Crystal	Symmetry	System	Functional	Remark	Result	measured
PaSi2	P6/mmm	-	DFT-r2SCAN	-	nearest neighbours (Si–Si) 2.33 Å; nearest neighbours (Pa–Si) 3.05 Å	-
NbRh	No. 123	+3.6% shear strain between [100] and [001]	HISS	-	lowest optical phonon at the zone centre (negative if imaginary) 157.4 cm⁻¹	-
B2 TmZn	-	-	vdW-DF-cx	-	bulk modulus 72 GPa	bulk modulus = 70.7 GPa (300 K)
N₂TeSe₂	No. 12	-	r2SCAN and r2SCAN+rVV10	-	electronic permittivity 10.8; ionic permittivity 61.1; refractive index 3.29; birefringence 2.051; reflectance below the gap 0.285; electronic polarisability 23.6 Å³ per formula unit	-
FeSbSe	P21/c	Br on Se's site, in the growth that favours it most	r2SCAN with HSE06 band edges	-	formation energy with Fermi level at valence band top (charge +1) 0.65 eV; formation energy with Fermi level at valence band top (charge 0) 1.29 eV; formation energy with Fermi level at valence band top (charge -1) 2.53 eV	-
Ba3LaAl2O8	P2/c	-	DFT-HSE06	-	sizes of the largest moments within atomic spheres (O) 0.42 μB	-
spinel MgRh₂O₄	No. 227	-	DFT-r2SCAN	-	energy above hull 0.0 meV/atom; cohesive energy 4.92 eV/atom; density 6.26 g/cm³	-
LiScMo₂O₈	No. 164	-	DFT-r2SCAN	-	volume 14.0 Å³/atom	-
InGa₂Sb₃	No. 9	Sb on the In site (Sb_In)	DFT-HSE06	further charges may be stable	transition level above valence band (+2/+1) 0.38 eV; transition level below conduction band (+2/+1) 0.26 eV	-
Ba₃Si₆O₁₂N₂	No. 147	-	DFT-r2SCAN	-	mean on site force constant (Ba) 81 N/m; mean on site force constant (Si) 717 N/m; mean on site force constant (O) 320 N/m; mean on site force constant (N) 483 N/m	-
KB3SeO7	P21/c	-	DFT-r2SCAN	-	nearest neighbours (B–O) 1.35 Å; nearest neighbours (Se–O) 1.63 Å; nearest neighbours (K–O) 2.67 Å	-
In2.167Sc3.833WO12	R-3	random alloy	DFT-HSE06	-	calculated band gap 4.56 eV	-
Ca₂RuSbO₆	No. 14	-	DFT-HSE06	-	sizes of the largest moments within atomic spheres (Ru) 0.65 μB	-
CaCr₂As₂	No. 139	-	DFT-r2SCAN	-	resistivity times mean free path along worst axis 40.7 ×10⁻¹⁶ Ω m²	-
FrAuNpTe3	Cmcm	-	r2SCAN+rVV10	-	electron mass (along a) 2.7 m_e; electron mass (along c) 5.3 m_e; electron mass (along b) 13 m_e	-
TbMo₆Se₈ Chevrel phase	-	-	DFT-r2SCAN	-	permittivity at 633 nm (ε1) 20; permittivity at 633 nm (ε2) 11	-
perovskite HoCrO₃	-	-	DFT-r2SCAN	without scattering by spins	lattice thermal conductivity along a at 300 K by the Boltzmann equation in r2SCAN 9.89 W/(m K); lattice thermal conductivity along b at 300 K by the Boltzmann equation in r2SCAN 8.87 W/(m K); lattice thermal conductivity along c at 300 K by the Boltzmann equation in r2SCAN 9.08 W/(m K); mean lattice thermal conductivity with one isotope of each element at 300 K by the Boltzmann equation in r2SCAN 9.32 W/(m K); lattice thermal conductivity in its best direction at 300 K by the Boltzmann equation in r2SCAN 9.89 W/(m K)	-
Hf₆PdIn₂	No. 189	-	DFT-r2SCAN	-	plasma frequency 3.65 eV; rms Fermi velocity 3.97 ×10⁵ m/s; resistivity times mean free path 15.6 ×10⁻¹⁶ Ω m²; lowest plasma frequency 1.62 eV; highest plasma frequency 5.89 eV; resistivity times mean free path along best axis 6.29 ×10⁻¹⁶ Ω m²	-
Ca₄Pd₃Zn	No. 25	-	DFT-r2SCAN	-	interband ε2 (3 eV) 6.3; interband ε2 (5 eV) 4.1	-
Sc3In2GaN6	P3m1	-	DFT-PBEsol	-	lowest optical phonon at the zone centre (negative if imaginary) 55.85 cm⁻¹	-
stannite Cu2ZnSiTe4	I-42m	(101) surface, ending in half a plane of Zn over Te, from the bulk band edges	DFT-HSE06	-	surface ionization energy 5.23 eV	-
Gd₆SeO₁₂	No. 148	-	DFT-r2SCAN	-	nearest neighbours (Se–O) 1.85 Å; nearest neighbours (Gd–O) 2.21 Å	-
TiFe6Al6	Immm	-	DFT-r2SCAN	-	plasma frequency 2.83 eV; rms Fermi velocity 3.43 ×10⁵ m/s; resistivity times mean free path 23.6 ×10⁻¹⁶ Ω m²; lowest plasma frequency 2.09 eV; highest plasma frequency 3.89 eV; resistivity times mean free path along best axis 13.3 ×10⁻¹⁶ Ω m²	-
TlIn5S8	Cm	-	DFT-HSE06	-	calculated band gap 2.56 eV	-
La₄Sb₂N₂Se	No. 12	-	r2SCAN+rVV10	-	elastic constant (C46) -2.0 GPa	-
Ag₂Cd(CO₃)₂	No. 148	-	DFT-r2SCAN	-	hole mass (in the ab plane) 3.9 m_e; hole mass (along c) 7.3 m_e	-
KDA (KH₂AsO₄)	No. 122	-	DFT-r2SCAN	-	formation energy -1.46 eV/atom	formation enthalpy = -271.5 kcal/mol (298 K)
Ba₂YCu₃O₆F	No. 47	-	DFT-r2SCAN	-	electron density of states mass 1.3 m_e; effective density of conduction states at 300 K 3.7e+19 per cm³; distance to the next conduction band of its spin 0.02 eV; hole mass 0.68 m_e; hole density of states mass 2.8 m_e; effective density of valence states at 300 K 1.2e+20 per cm³	-
YRu₂GeP	No. 107	-	DFT-r2SCAN	-	lattice constant a 4.124 Å; lattice constant c 9.729 Å; density 7.920 g/cm³; mean distance to the nearest neighbour 2.501 Å	-
Rb3ZnMn2F9	P-3m1	-	r2SCAN+U	-	volume 14.8 Å³/atom	-
Ti₅Zn₂Al	No. 139	-	DFT-r2SCAN	-	volume 16.1 Å³/atom	-
NbMo3S2Se6	P3m1	-	DFT (LDA)	-	density of states within about 0.4 eV of the Fermi level 0.226 states/eV per atom	-